DFT results

At the r²SCAN+rVV10 level, Cu (111) on top of rhombohedral perovskite-type LaAlO3 (10−10) (remark: this method failed a lab check: a work of adhesion's change between two substrates) shows a W_sep of 0.96 J m⁻², a Wad (capped at 2γ_metal) of 0.96 J m⁻² and a Young contact angle θY of 119 degrees.
At the r²SCAN level, Al2Pd5Zn (I4/mmm, no. 139) shows an atomic volume of 14 Å³/atom.
At the GGA-PBEsol level, chalcopyrite CuGaS2 (-1% uniaxial strain parallel to [110]) shows a hole effective mass (harmonic mean over directions) of 0.326 m_0, an E_strained − E_unstrained of 0.619 meV atom⁻¹ and an applied uniaxial stress (σ > 0 for tension) of -1.015 GPa. Experimentally, unstrained CuGaS2 (I-42d) has a hole mass of 0.69 m_e (single crystal, Hall-effect analysis).
At the r²SCAN level, Cl6CsSb (C2/c, no. 15) shows a r2SCAN Eg w/o SOC of 2.53 eV.
According to r²SCAN+U, FeO6Ta2 (Pbcn, no. 60) has a ⟨q_Bader⟩(Fe) of 1.56 e, a ⟨q_Bader⟩(Ta) of 3.00 e and a ⟨q_Bader⟩(O) of -1.26 e.
At the r²SCAN level, EuAu2In4 (Pnma) shows a Eu 5d PDOS at EF (states/eV/Eu atom) of 0.41, a Eu 4f PDOS at EF (states/eV/Eu atom) of 0.47, an Au 5d PDOS at EF (states/eV/Au atom) of 0.069, an In 5s PDOS at EF (states/eV/In atom) of 0.078 and an In 5p PDOS at EF (states/eV/In atom) of 0.33.
According to r²SCAN, Ga2MgPdZn (P2_1/m, no. 11) has a calculated density of 6.62 g/cm³.
According to r²SCAN, O10RaSc2Si3 (P2_1/m, no. 11) has a mean atoms-in-molecules (AIM) basin volume for Ra of 27.0 Å3, a mean atoms-in-molecules (AIM) basin volume for Sc of 8.8 Å3, a mean atoms-in-molecules (AIM) basin volume for Si of 2.7 Å3 and a mean atoms-in-molecules (AIM) basin volume for O of 14.9 Å3.